DFT results

[r2SCAN] CeRu4Al3 (space group Im-3m): calculated band gap = 0.00 eV
[HSE06] Cu3LaAl2O6 (space group C2/m): calculated band gap = 3.17 eV
[r2SCAN+rVV10] monoclinic CaF2O2Sn (space group P21/c, monoclinic): calculated band gap = 2.58 eV
[PW91] rock salt SSr, +2.4% biaxial strain parallel to (001): calculated band gap = 2.46 eV [experiment: unstrained SSr (Fm-3m): band gap 4.1 eV]
[PBE] tetragonal Co2CuNb (space group P4/mmm, tetragonal), in the unit cell of NbCo2Al: calculated band gap = 0.00 eV
[HSE06] orthorhombic B2F2O4Zr (space group Fmm2, orthorhombic): calculated band gap = 6.06 eV
[HSE06] orthorhombic ordered Rb0.5Na0.5CuO2 (space group Cmmm, orthorhombic): calculated band gap = 2.68 eV
[TASK] cubic ClIn (space group Fm-3m, cubic): calculated band gap = 2.78 eV
[HSE06] orthorhombic Cs2NiP2 (space group Cmcm, orthorhombic): calculated band gap = 1.59 eV
[PBE] cubic Cs2F6KTb (space group Fm-3m, cubic) (remark: 4f levels left out): calculated band gap = 6.42 eV
[HSE06] rutile MgF2 (space group P42/mnm): calculated band gap = 9.47 eV [experiment: band gap 12.0 eV]
[r2SCAN+rVV10] rhombohedral Li6Sb3Y (space group R-3m, rhombohedral): calculated band gap = 0.29 eV